Simulation summary

We ran r2SCAN on Bi$_{2}$SnMn$_{2}$ (Ibam, orthorhombic) and found that its crystal density is 8.65 g cm⁻³, its atomisation energy per atom is 2.74 eV per atom and its density of states at the Fermi energy is 0.541 per eV per atom.
We ran r²SCAN+D4 on AgBiF5 (C2/c) and found that its maximum atomic magnetic moment μ$_{max}$ is 0.49 μ_B, its magnetisation μ$_{0M}$ is 0.00 T and its min(E$_{non}$-FM) − E$_{FM}$ is -68 meV per magnetic atom.
We ran r²SCAN+rVV10 on sodium tetrathiovanadate (I-43m, cubic) and found that its static relative permittivity is 12.2.
When lithium fluoride (+3% strain applied along the [001] axis) is calculated with PBE, the mean atomic volume is 8.6 Å³ per atom. In experiments on unstrained LiF (Fm-3m), the volume is 8.17 Å³/atom (diffraction).
We ran LDA on rocksalt lithium chloride (Fm-3m, cubic) (ε$_{biax}$ = +3.6% in the (001) plane, all other strains zero) (remark: doubtful) and found that its hole eff. mass (directional harmonic avg.) is 1.123 m_e.
When gallium arsenide (+3% equibiaxial strain in (001)) is calculated with PET-MAD-S 1.6+D3(BJ) (machine-learned potential), the strain energy E$_{s}$ is 12.45 meV/atom and the avg. in-plane stress (+ = tension) is 2.921 GPa.
We ran r2SCAN on Cd$_{4}$PtPr (Cmcm, orthorhombic) and found that its formation energy from the elements is -0.45 eV per atom.
When CuH (Fm-3m) is calculated with r2SCAN, the crystal density is 7.51 g cm⁻³, the formation energy ΔE$_{cp}$ relative to the most competing phases is 254 meV/atom, the atomisation energy per atom is 2.86 eV per atom and the density of states at the Fermi energy is 0.01 per eV per atom. In experiments on CuH (wurtzite, P63mc), the density is 6.39 g/cm³.